Sn$_3$GeO$_8$ in Cmmm by PBE -> average volume per atom 11.9 Å³ per atom
SrMg$_2$Bi$_2$ in P$\bar{3}$m1 by PBEsol+D3(BJ) -> average volume per atom 30.2 Å³ per atom
WTiC$_2$ in Pmm2 by r²SCAN -> average volume per atom 10.6 Å³ per atom
In$_4$S$_5$ in Pm by HSE06 -> average volume per atom 33.1 Å³ per atom
sodium zinc antimonide in P6$_3$mc by r²SCAN -> average volume per atom 22.5 Å³ per atom [experiment: NaZnSb (P4/nmm): volume 24.61 Å³/atom (diffraction)]
cerium ruthenium boride CeRu3B2 in P6/mmm, No. 191 by PBE -> average volume per atom 13.3 Å³ per atom [experiment: volume 13.19 Å³/atom (diffraction)]
Ag3BaTa3O10 in Fmm2 by PBE -> average volume per atom 14.4 Å³ per atom
B3 beryllium selenide by PBEsol -> average volume per atom 16.9 Å³ per atom